DFT results

Ca2O4Pt in Cmmm, #65; HSE; calculated bandgap 3.1 eV
Al3In2N5 in R3m, #160; DSH+SOC; calculated bandgap 2.5 eV
Ti3Cu2O in P4132; r²SCAN; calculated bandgap 0.0 eV
Cu2HgSe2SiTe2 in C2, #5; HSE; calculated bandgap 0.8 eV
La2O4Zn in Pnma, #62; r²SCAN; calculated bandgap 3.3 eV
Cd5Se4Te in P3m1, #156; HSE; calculated bandgap 0.8 eV [measured: CdSe0.8Te0.2 (alloy, P63mc): band gap = 1.56 eV (film, optical absorption)]
MgCu2F12 in P-4m2, at 2 GPa; PBE0; calculated bandgap 2.3 eV
Cs2KRbTe6 in Cm; PBE0; calculated bandgap 1.8 eV
Al3NiY3Zn2 in P-62m, #189, +2% uniaxial strain along [0001], other dimensions held; r²SCAN; calculated bandgap 0.0 eV
F2Xe in I4/mmm, #139; r2SCAN+D3(BJ); calculated bandgap 3.2 eV
Br6K3La in R-3, #148; WC; calculated bandgap 4.1 eV
AgCrMo7O48Rb7Sb8 in Cm, #8; HSE; calculated bandgap 2.4 eV
zinc-blende GeSi in F-43m, #216; DD-r2SCANH with spin-orbit coupling; calculated bandgap 1.0 eV [measured: Si0.5Ge0.5 (alloy, amorphous): optical gap = 1.43 eV (film, hydrogenated a-Si,Ge:H, about 50 at.% Ge, magnetron sputtered, Tauc plot)]
Ag4BiSb3Sr2 in P-4m2, #115; r2SCAN+rVV10; calculated bandgap 0.0 eV
Np3O12Rb4Y in Im-3m, #229; r²SCAN; calculated bandgap 0.4 eV
BaHfS3 in R-3c, #167; HSE; calculated bandgap 2.0 eV
AuNaSnZn2 in I4mm, #107, on the lattice of SrAuZn2Sn; HSE; calculated bandgap 0.0 eV
Li2NiO6Rh2 in C2/m, #12; HSE; calculated bandgap 0.4 eV
AlFeO6Sr2 in P4/mmm, #123; HSE; calculated bandgap 0.0 eV
Nb2W5 in R-3m, #166, -0.5% biaxial strain in the (0001) plane; DFT-LDA; calculated bandgap 0.0 eV
Ga9Ge11Y12 in Amm2, #38; r²SCAN; calculated bandgap 0.0 eV
Ti6N in P-31c; r²SCAN; calculated bandgap 0.0 eV
Ca4NPSe in Cmcm, #63; HSE; calculated bandgap 1.7 eV
Na3S8UY3 in R-3m, #166; HSE; calculated bandgap 2.7 eV